At the DFT-r2SCAN level, La3Ru2Y in #12 shows an electrons per atom (filled shells, La 5d) of 2.2, a band centre from the Fermi level (filled shells, La 5d) of -1.77 eV, an electrons per atom (filled shells, La 4f) of 0.2, a band centre from the Fermi level (filled shells, La 4f) of -1.72 eV, an electrons per atom (filled shells, Y 4d) of 1.8 and a band centre from the Fermi level (filled shells, Y 4d) of -1.58 eV.
At the a hybrid's calculation of manganese's light (HSE06 ΔSCF on r²SCAN+U's structure, scaled to measurement) level, GeMgO6Te in #163 shows an energy of Mn²⁺'s emission of 2.093 eV.
At the DFT-r2SCAN level, Co5Zr in #216 shows a volume of 12.6 Å³ per atom.
According to r²SCAN+U, C2FeO6Rb in #148 has a mean electron mass of 7.60 electron masses.
According to DFT-PBE, MnGeO3 in Pbca (remark: in its own antiferromagnetic order) has a net moment of 0.00 μB per atom.
According to r²SCAN+rVV10, As4Ba2SnZn2 in #12 has a shear modulus of 30.3 GPa, a Young's modulus of 76.5 GPa, a Poisson ratio of 0.26, a density of 6.00 g/cm³, a hydrostatic bulk modulus of 53.4 GPa and a universal anisotropy index of 0.55.
At the r²SCAN with HSE06 band edges level, Ge(111) contacted by Pd2Ge shows an electron barrier of 0.627 eV and a hole barrier of 0.0254 eV.
According to r²SCAN+rVV10, LaY2In3Te6 in C2/m has a mean on site force constant (La) of 97 N/m, a mean on site force constant (Y) of 92 N/m, a mean on site force constant (In) of 23 N/m and a mean on site force constant (Te) of 66 N/m.
According to DFT-r2SCAN, Co2Hf3 in #71 has a states at the Fermi level of 0.96 per eV per atom.
At the r²SCAN+rVV10 level, CaLa2P2 in #127 shows a resistivity times mean free path along worst axis of 62.0 ×10⁻¹⁶ Ω m².
At the DFT-r2SCAN level, Al3EuPd2 in #191 shows a nearest neighbours (Pd–Al) of 2.59 Å and a nearest neighbours (Eu–Pd) of 3.02 Å.
According to DFT-HSE06, a (0001)-oriented surface of eitelite C2MgNa2O6 (Na termination above CO3, from the bulk band edges) has a surface ionization energy of 6.09 eV.
At the r²SCAN+rVV10 level, CoSi2(111)/CuAlSe2(101) shows a shortest distance across of 2.25 Å and an interface dipole of 0.50 eV.
At the DFT-r2SCAN level, F4InNa in #144 shows a bulk over shear modulus of 1.94, a longitudinal sound speed of 4.60 km/s, a transverse sound speed of 2.54 km/s, a mean sound speed of 2.83 km/s, a Debye temperature of 358 K and a minimum lattice thermal conductivity of 0.97 W/(m K).
According to r²SCAN with HSE06 band edges, K on Ba's site in Ba2MgB6O12 in R-3 (remark: further charges may be stable) has a unpaired electrons (charge 0) of 1 and a unpaired electrons (charge -1) of 0.00.
At the DFT-r2SCAN level, Er5Mg24 in #217 shows an energy of formation of -0.05 eV per atom.
At the DFT-r2SCAN level, Ag2BaGeS3Se in #1 shows a powder d of 9.50 pm/V, a largest d with pump and harmonic polarised alike of 14.3 pm/V and a Miller ratio of 0.064 pm/V.
According to DFT-PBEsol, CaSi8Y3 in #191 has a net moment of 0.00 μB per atom.
At the DFT-HSE06 level, Cl6CsErPb in #149 (remark: 4f levels left out) shows a computed band gap of 5.54 eV.
At the DFT-r2SCAN level, a neutral Ba vacancy defect (v_Ba) in monoclinic barium iridate in #12 (Ba-rich chemical potentials, position 4i, (x, y, z) = (0.13, 0, 0.43)) shows a defect formation energy of 6.49 eV.
According to r²SCAN with HSE06 band edges, a Mn-on-Dy substitution (Mn_Dy) in DyO2Rb in #166 (Δμ at the growth limit of lowest defect ΔHf) has a formation energy with Fermi level at valence band top (charge -1) of 4.21 eV.
At the r²SCAN with spin–orbit coupling level, electrons in Mg3Hf2ZrN6 in C2/m shows a Seebeck coefficient at 600 K (doping 1e+18 per cm³) of -584 μV/K, a Seebeck coefficient at 600 K (doping 1e+19 per cm³) of -387 μV/K, a Seebeck coefficient at 600 K (doping 1e+20 per cm³) of -198 μV/K and a Seebeck coefficient at 600 K (doping 1e+21 per cm³) of -62 μV/K.
According to DFT-r2SCAN, LiSe4TiV in #8 has a states at the Fermi level per eV per atom of its element (Ti 3d) of 0.060, a states at the Fermi level per eV per atom of its element (V 3d) of 0.24 and a states at the Fermi level per eV per atom of its element (Se 4p) of 0.076.
According to r²SCAN+rVV10 with HSE06 band edges, S vacancy in PtN2S2 in C2/m has a zero phonon line (electron capture at charge +1) of 2.00 eV, a relaxation energy (electron capture at charge +1) of 0.05 eV, an emission peak if radiative (electron capture at charge +1) of 1.95 eV and an emission width at 300 K (electron capture at charge +1) of 0.12 eV.